DFT results

Within SevenNet-0 (machine-learned potential), RbLiSO4 in F-43m is found to have a volume of 17.0 Å³/atom. As measured, RbLiSO4 (P21/c) has a volume of 15.06 Å³/atom (diffraction).

Within r²SCAN+rVV10, monoclinic Y3AsTe3 in P21/m is found to have a volume of 31.3 Å³/atom.

Within r²SCAN+U+rVV10, monoclinic V2MoO7 in P21/c is found to have a volume of 10.5 Å³/atom.

Within GFN1-xTB (tight binding), tetradymite-type Bi2Te2Se in R-3m (+1.5% uniaxial strain along [11-20]) is found to have a volume of 28.5 Å³/atom.

Within r2SCAN meta-GGA, triclinic Mg10Ga2O13 in P-1 (non-spin-polarized) is found to have a volume of 9.6 Å³/atom.

Within r2SCAN meta-GGA, cubic HfSb in P213 is found to have a volume of 22.1 Å³/atom.

orthorhombic Eu3RuO7 in Cmcm was studied in r2SCAN meta-GGA, where its volume equals 13.2 Å³/atom. Measurements on it find a volume of 13.16 Å³/atom (294 K, diffraction).

W2N in P63/mmc (+1.6% biaxial strain in the (0001) plane) was studied in r2SCAN meta-GGA, where its volume equals 12.4 Å³/atom.

Mg5Cu in P-62m was studied in EAM (force field), where its volume equals 20.9 Å³/atom.

Au3Cu in Pm-3m (-1.5% uniaxial strain along [111]) was studied in PET-OMAD-S (machine-learned potential), where its volume equals 15.6 Å³/atom. In experiments on unstrained Au3Cu (Pm-3m), the volume is 15.58 Å³/atom (diffraction).

Within r2SCAN meta-GGA, AuCu3-type LuPt3 is found to have a volume of 16.7 Å³/atom. Measurements on LuPt3 (Pm-3m) find a volume of 16.33 Å³/atom (diffraction).

cubic MgHfPtZn in F-43m was studied in r2SCAN meta-GGA, where its volume equals 16.9 Å³/atom.

Within r2SCAN meta-GGA, orthorhombic Ca3LaS4 in Cmmm is found to have a volume of 23.7 Å³/atom.

Within r²SCAN+rVV10, tetragonal C12H10Br2Te in I41 is found to have a volume of 12.2 Å³/atom.

HfZrCo2Zn in Imm2 (+1.5% uniaxial strain along [010]) was studied in HSE12s, where its volume equals 15.4 Å³/atom.

Within vdW-DF3-opt2, Sn3Si5 in I-42m is found to have a volume of 25.5 Å³/atom.

Within HSE12s, rhombohedral Rb2KAu3Bi2 in R-3m is found to have a volume of 34.8 Å³/atom.

LiTaIrAl in F-43m (+4.5% biaxial strain in the (001) plane) was studied in DFT-LDA, where its volume equals 14.6 Å³/atom.

tetragonal LaCoGeN in P4/nmm was studied in r2SCAN meta-GGA, where its volume equals 15.8 Å³/atom.

orthorhombic Ba2Mg6Si2Ge in Imm2 was studied in DFT (PBEsol), where its volume equals 25.3 Å³/atom.

Within DFT (PBEsol), tetragonal SrMoSe4 in I41/a is found to have a volume of 28.5 Å³/atom.

Within r2SCAN meta-GGA, monoclinic K2RbTlI4 in P2/m is found to have a volume of 45.9 Å³/atom.

cubic Ra2InZrO6 in Fm-3m was studied in r2SCAN meta-GGA, where its volume equals 15.6 Å³/atom.

Within HSE12s, TaFe2In in Fm-3m is found to have a volume of 13.9 Å³/atom.

monoclinic Tl2MgSnTe4 in C2/c was studied in r²SCAN+rVV10, where its volume equals 36.7 Å³/atom.

monoclinic Ag5Tl3 in C2/m was studied in PET-OMat-S (machine-learned potential) (remark: doubtful: it relaxed to a cell whose proportions differ from the given one's by over 8%), where its volume equals 21.8 Å³/atom.

SrRh6SiP3 in P-6m2 was studied in r2SCAN meta-GGA, where its volume equals 14.5 Å³/atom.

Heusler TiRu2Ga in Fm-3m was studied in DFT-LDA, where its volume equals 13.4 Å³/atom.

Within r2SCAN meta-GGA, HfTa4W5 in P4/mmm is found to have a volume of 17.1 Å³/atom.

cubic IrPdAl2 in Fm-3m was studied in r2SCAN meta-GGA, where its volume equals 13.9 Å³/atom.

Within r²SCAN+U, orthorhombic Co3Ge5Sb2O20 in Cmm2 is found to have a volume of 9.6 Å³/atom.

trigonal ordered Pb2ZnSe2.5Te0.5 in P-3m1 was studied in DFT (PBEsol), where its volume equals 25.5 Å³/atom.